{"compound": "Fm-3m Pd(110) on F-43m GaAs(110)", "method": "r2SCAN+rVV10 with HSE06 band edges", "remark": "this method failed a lab check: a barrier's change between two metals on one substrate", "electron barrier [eV]": 0.74, "hole barrier [eV]": 0.57, "measured": "Pd on GaAs: Schottky barrier for electrons 0.91 eV (single crystal, (100) face, n-type, clean surface, I/V), Schottky barrier for holes 0.485 eV (p-type, I-V)"}
{"compound": "monoclinic CrCoSi2", "space_group": "No. 4", "method": "r2SCAN with spin–orbit coupling", "spin magnetisation [T]": 0.20}
{"compound": "MnP-type palladium monogermanide", "method": "PBE0", "energy of formation [eV/atom]": -0.55}
{"compound": "MgIrCuSn", "space_group": "F-43m", "method": "r²SCAN", "absorption of a small sphere in water (400 to 700 nm) [μm²/μm³]": 18, "absorption of a small sphere in water (700 to 1350 nm) [μm²/μm³]": 8.4}
{"compound": "4H-carborundum", "space_group": "No. 186", "system": "F interstitial defect paired with a Si-site vacancy", "method": "HSE", "remark": "v_Si–F_i can rearrange into a lower defect; v_Si can rearrange into a lower defect", "binding energy (positive if they attract) (v_Si(-1) + F_i(+1) → v_Si–F_i(0)) [eV]": 4.66, "binding energy (positive if they attract) (v_Si(0) + F_i(-1) → v_Si–F_i(-1)) [eV]": 3.36, "binding energy (positive if they attract) (v_Si(-1) + F_i(-1) → v_Si–F_i(-2)) [eV]": 2.20, "binding energy (positive if they attract) (v_Si(-2) + F_i(-1) → v_Si–F_i(-3)) [eV]": 1.72}
{"compound": "hexagonal Hf3Co2Ga4", "space_group": "No. 174", "method": "r²SCAN", "electrons per atom (filled shells, Hf 5d)": 3.0, "band centre from the Fermi level (filled shells, Hf 5d) [eV]": -2.33, "electrons per atom (filled shells, Co 3d)": 7.9, "band centre from the Fermi level (filled shells, Co 3d) [eV]": -1.64, "electrons per atom (filled shells, Ga 4s)": 1.0, "band centre from the Fermi level (filled shells, Ga 4s) [eV]": -7.10}
{"compound": "orthorhombic Fe3CoPt4", "space_group": "No. 51", "method": "r2SCAN with spin–orbit coupling", "magnetic anisotropy constant [MJ/m³]": 0.85, "magnetic anisotropy energy [meV per magnetic atom]": 0.15, "magnetic anisotropy field [T]": 1.5, "magnetic hardness parameter": 0.75, "bound on the energy product [kJ/m³]": 381, "spin magnetisation [T]": 1.38}
{"compound": "orthorhombic InGa2Al3P6", "space_group": "No. 25", "method": "DD-PBE0", "calculated smallest direct gap [eV]": 2.002}
{"compound": "rhombohedral AlF3(0001) on an α-GaF3(0001) substrate, coincidence cell 3", "method": "r2SCAN+rVV10", "work of separation [J/m²]": 2.88, "shortest distance across [Å]": 1.81, "interface dipole [eV]": 1.22}
{"compound": "tetragonal Ca4AlSn3", "space_group": "No. 140", "method": "r²SCAN", "shear modulus [GPa]": 23.6, "Young's modulus [GPa]": 59.5, "Poisson ratio": 0.26, "density [g/cm³]": 4.07, "hydrostatic bulk modulus [GPa]": 41.6, "universal anisotropy index": 0.49}
{"compound": "monoclinic In3AlN2SbP", "space_group": "No. 8", "method": "r²SCAN", "lowest optical phonon at the zone centre (negative if imaginary) [cm⁻¹]": 54.32}
{"compound": "triclinic lanthanum orthoborate", "space_group": "No. 2", "method": "r²SCAN", "volume [Å³/atom]": 13.1, "measured": "LaBO3 (Pnma): volume 12.52 Å³/atom (diffraction)"}